Simulation summary

Calculations on SiSeS in P2/m with r²SCAN+D4 yield an average volume per atom of 20 Å³/atom. Calculations on FeNi2Au in Cmcm with DFT (r2SCAN) yield an average volume per atom of 13 Å³/atom. With DFT (r2SCAN), we obtain for Rh6CuAl5 in Cmmm an average volume per atom of 13 Å³/atom. With DFT (r2SCAN), we obtain for moganite (SiO2) an average volume per atom of 13 Å³/atom. Experimentally, it has a volume of 12.67 Å³/atom (298 K, diffraction). With DFT (r2SCAN), we obtain for BaAl2Si2 in Cmcm an average volume per atom of 24 Å³/atom. As measured, BaAl2Si2 (Pnma) has a volume of 23.17 Å³/atom (90 K, diffraction). Calculations on Hf2Mo in Cmcm with HSEsol+SOC yield an average volume per atom of 19 Å³/atom. Calculations on W2CoSn in P4/nmm with DFT (r2SCAN) yield an average volume per atom of 17 Å³/atom. Calculations on Ba3Pt2Sn3 in Cmcm with DFT (r2SCAN) yield an average volume per atom of 31 Å³/atom. With DFT (r2SCAN), we obtain for Pt2Ga3 in P-3m1 an average volume per atom of 16 Å³/atom. Experimentally, it has a volume of 15.95 Å³/atom (diffraction). Calculations on Ga7AlSe5S3 in P3m1 (ε_biax = +1.5% in the (0001) plane) with rev-vdW-DF2 yield an average volume per atom of 24 Å³/atom. With DFT (r2SCAN), we obtain for Hf6CoRh5 in Cmmm an average volume per atom of 17 Å³/atom. With DFT (r2SCAN), we obtain for LaAuGe in P63mc an average volume per atom of 24 Å³/atom. Measurements on LaAuGe (P63mc) find a volume of 23.45 Å³/atom (diffraction). Calculations on NaAgTe in P4/nmm with PET-OMAD-S (machine-learned potential) yield an average volume per atom of 25 Å³/atom. With DFT-PBEsol, we obtain for NiPt2Cu4 in R3m an average volume per atom of 13 Å³/atom. With DFT (r2SCAN), we obtain for YAu4Sb in F-43m an average volume per atom of 21 Å³/atom. With r²SCAN+U, we obtain for CoCr3(PO4)4 in Pm an average volume per atom of 11 Å³/atom. With vdW-DF2, we obtain for CoNiP in P4/nmm an average volume per atom of 12 Å³/atom. Calculations on CaIn2F8 in C2/m with DFT (r2SCAN) yield an average volume per atom of 14 Å³/atom. With rev-vdW-DF2, we obtain for Ca3Y3Bi2Te4 in P-3m1 an average volume per atom of 31 Å³/atom. With DFT (LDA), we obtain for Ba2CuIn in Fm-3m an average volume per atom of 32 Å³/atom. Calculations on GeRuSi in Pnma with DFT (r2SCAN) yield an average volume per atom of 15 Å³/atom. Calculations on M'-type LuTaO4 (ε_biax = -1.2% in the (100) plane) with DFT (r2SCAN) yield an average volume per atom of 12 Å³/atom. As measured, unstrained LuTaO4 (P2/c) has a volume of 11.92 Å³/atom (diffraction). With r²SCAN+rVV10, we obtain for Rb8Hg4InSn2VTe16 in P-42m an average volume per atom of 35 Å³/atom. With r²SCAN+SOC, we obtain for KCu2NbS4 in Ama2 an average volume per atom of 24 Å³/atom.